## MgCu2F12 (P-4m2)
PBEsol+D3(BJ) results
atomic volume: 12.5 Å^3/atom

## Pb3SnTe4 (C2/m), (001) in-plane biaxial strain of -0.5%
DFT-PBEsol results
atomic volume: 32.6 Å^3/atom

## Sc2RhZn16 (R3m)
DFT (r2SCAN) results
atomic volume: 14.8 Å^3/atom

## Zn7S2Se2Te3 (C2/m)
DFT-PBEsol results
atomic volume: 19.7 Å^3/atom

## CrAlB (Cmcm)
DFT (r2SCAN) results
atomic volume: 10.1 Å^3/atom

## iron(II) ultraphosphate (P2_1/c)
r2SCAN+U results
atomic volume: 13.5 Å^3/atom
experiment: FeP4O11 (P-1): volume 12.67 Å³/atom (293 K, diffraction)

## HfTi2Ni4As4 (Pm)
DFT (r2SCAN) results
atomic volume: 14.9 Å^3/atom

## CoFe7B4 (Amm2), at 3 GPa
DFT-PBEsol results
atomic volume: 8.5 Å^3/atom